PtLa₆Se₅ (space group C2/m, No. 12) by r2SCAN+rVV10 => calculated band gap with SOC 0.00 eV
CaIn2S4 (space group P4122) by DFT-r2SCAN => Pugh's ratio B/G 2.96, longitudinal wave speed cL 5.04 km/s, transverse acoustic velocity 2.43 km/s, average sound velocity 2.74 km/s, Debye temperature 282 K, κL,min 0.66 W/m-K
Sn₄PdSe₃ (space group Pm, No. 6) by r2SCAN+rVV10 => layer thickness z_max − z_min from atomic coordinates 9.00 angstrom, centre-to-centre layer separation in the crystal 11.81 angstrom, shortest interlayer contact distance d_min 3.56 angstrom
AlIn₃Zn₄Sr₂ (space group P4̄m2, No. 115) by DFT-r2SCAN => resistivity–mean free path product along the worst axis 18.6 ×10⁻¹⁶ Ω m²
β-InSe (space group P63/mmc), +1.2% shear strain between [1-100] and [11-20] by rev-vdW-DF2 => energy difference ΔE with respect to the unstrained lattice 0.280 meV per atom, τ_shear 0.250 GPa
Dy₂CuS₂O₁₄Te₂ (space group P1̄, No. 2), calculated at 600 K by DFT-r2SCAN => κL along a in a single 100 nm grain 1.4 W/m-K, single-grain lattice thermal conductivity κl (b axis, 100 nm grain) 0.99 W/m-K, phonon thermal conductivity in the c direction inside one 100 nm grain 1.1 W/m-K
SnPO₄F (space group Pnma, No. 62) by DFT-r2SCAN => volume 13 Å³/atom
Nb14ZnSn (space group P4/mmm) by DFT-r2SCAN => Bader volume averaged over Nb sites 17.8 Å³, Bader volume averaged over Zn sites 16.8 Å³, Bader volume averaged over Sn sites 22.8 Å³
LaCo2Ga2B (space group P4/mmm) by PET-OMat-S (machine-learned potential) => volume 15 Å³/atom
AlMn₄Ti₃ (space group P4/mmm, No. 123) by DFT-r2SCAN => mass per unit volume 5.65 g cm⁻³, crystal binding energy relative to isolated atoms 4.02 eV per atom, DOS at the Fermi level 0.94 per eV per atom
AlGa₂La₃O₉ (space group P3̄m1, No. 164) by r2SCAN shifted to the HSE06 gap => direct absorption edge (α = 1 μm⁻¹) 5.56 eV, calculated absorption onset relative to the band gap 0.80 eV, direct absorption edge (α = 10 μm⁻¹) 5.63 eV, α at 589 nm (direct transitions only) 0.00 per μm, maximum theoretical PV efficiency for a 0.5-micrometer-thick absorber (direct absorption only) 0.0 %
Rh₃Ti (space group Pm3̄m, No. 221) by DFT-r2SCAN => critical temperature Tc (Coulomb pseudopotential μ* = 0.10) 1.2 K, critical temperature Tc (Coulomb pseudopotential μ* = 0.16) 0.20 K
Mg2CoTa2O8 (space group C2/c) by r2SCAN+U shifted to the HSE06 gap => direct absorption edge (α = 1 μm⁻¹) 4.59 eV, calculated absorption onset relative to the band gap 0.25 eV, direct absorption edge (α = 10 μm⁻¹) 5.61 eV, α at 589 nm (direct transitions only) 0.00 per μm, maximum theoretical PV efficiency for a 0.5-micrometer-thick absorber (direct absorption only) 0.0 %
MoVAs₂ (space group Pmc2₁, No. 26) by DFT-r2SCAN => spectral width of the hyperbolic region 0.00 eV, metric chroma (C*) 5, color coordinate L* 74.5, a* 3, colour coordinate b* 4, minimum principal-axis plasma energy ħω_p,min 0.94 eV
LiO (space group C2/m, No. 12), -3.6% uniaxial deformation along [010] by PBE0-1/3 => calculated min. direct gap 6.759 eV; vs observed: unstrained LiO (P63/mmc): optical gap 3.0 eV (powder, 295 K, UV/Vis diffuse reflectance)
4H-ZnS (space group P63mc), N on S's site, site 2a at 0 0 0.19, in the growth that favours it most by r2SCAN with HSE06 band edges (remark: further charges may be stable) => E_form (EF at midgap) 1.48 eV